Calculated properties

1. Rh6MnSc5 [Immm]: r2SCAN volume per atom 16.1 Å³ per atom
2. Pt3RuTi2Si4 [P-4m2], at 15 GPa: r2SCAN volume per atom 14.4 Å³ per atom
3. dibarium ferrite [P4/mmm]: PBEsol (remark: not the ground state; doubtful) volume per atom 13.3 Å³ per atom
4. AlGe [Pmma]: r2SCAN volume per atom 19.5 Å³ per atom
5. SnZrS3Se [P3m1]: r2SCAN+D3(BJ) volume per atom 23.7 Å³ per atom
6. Zn2N [R-3m]: r2SCAN volume per atom 13.4 Å³ per atom
7. barium silicide [P63mc]: PBEsol volume per atom 25.7 Å³ per atom; vs lab value: BaSi2 (P-3m1): volume 25.20 Å³/atom (diffraction)
8. Pd10LaBa [Pmmm]: r2SCAN volume per atom 18.9 Å³ per atom
9. Nb10Ta [C2/m], at 5 GPa: PET-OMat-S (machine-learned potential) volume per atom 17.8 Å³ per atom
10. Ir3Te4 [R-3m]: PBEsol volume per atom 22.8 Å³ per atom
11. BiScBa2O6 [R-3], +2% biaxial strain in the (0001) plane: PBEsol volume per atom 14.9 Å³ per atom
12. Ni3V2O8 [Cmce]: r2SCAN+U volume per atom 10.7 Å³ per atom; vs lab value: volume 10.70 Å³/atom (diffraction)
13. YGaTe2 [P21/m]: r2SCAN+rVV10 volume per atom 26.7 Å³ per atom
14. Co2P5O15 [P2/c]: r2SCAN+U volume per atom 12.1 Å³ per atom
15. Cd2BeO3 [Imm2], -0.8% biaxial strain in the (001) plane: MS1 volume per atom 12.5 Å³ per atom
16. Sn2Cs2Cl5I [Amm2]: LDA volume per atom 34.0 Å³ per atom
17. Pu3NpRb4O8 [R-3m]: r2SCAN volume per atom 18.5 Å³ per atom
18. CrVB2 [Amm2]: PET-OMat-S (machine-learned potential) volume per atom 8.7 Å³ per atom
19. Ga3Ti [Pm-3m]: r2SCAN volume per atom 15.4 Å³ per atom; vs lab value: Ga3Ti (I4/mmm): volume 15.67 Å³/atom (diffraction)
20. potassium metaniobate [R-3]: r2SCAN+D3(BJ) volume per atom 15.0 Å³ per atom; vs lab value: KNbO3 (P4mm): volume 12.98 Å³/atom (diffraction)
21. Cd3La [Fm-3m]: HSE06 volume per atom 25.3 Å³ per atom
22. PtS [P42/mmc]: HSE06 volume per atom 18.6 Å³ per atom; vs lab value: volume 18.36 Å³/atom (diffraction)
23. hexagonal diamond Si [P63/mmc]: PET-OMat-S (machine-learned potential) volume per atom 20.4 Å³ per atom; vs lab value: Si (Fd-3m): volume 20.02 Å³/atom (300 K, diffraction)
24. Na2SiSeO6 [R3], +1.5% biaxial strain in the (11-20) plane: PBEsol volume per atom 10.9 Å³ per atom
25. Pd2CaP2 [P4/mmm]: r2SCAN volume per atom 16.9 Å³ per atom
26. Np4LaO12 [P-1]: r2SCAN+U volume per atom 17.3 Å³ per atom
27. La3YO4F4 [I4mm]: SevenNet-l3i5+D3(BJ) (machine-learned potential) volume per atom 15.4 Å³ per atom
28. Sn2Be2P3Sb [C2]: PBEsol volume per atom 21.3 Å³ per atom
29. Ca2PF [Pmmn], +1% biaxial strain in the (001) plane: r2SCANh volume per atom 21.4 Å³ per atom
30. PtBa2Li2O6 [R-3m]: r2SCAN volume per atom 13.3 Å³ per atom
31. KMnNpSe3 [P21/m]: r2SCAN+rVV10 volume per atom 29.4 Å³ per atom
32. CdSnSb2 [I-42d]: MACE-MPA-0 (machine-learned potential) volume per atom 35.9 Å³ per atom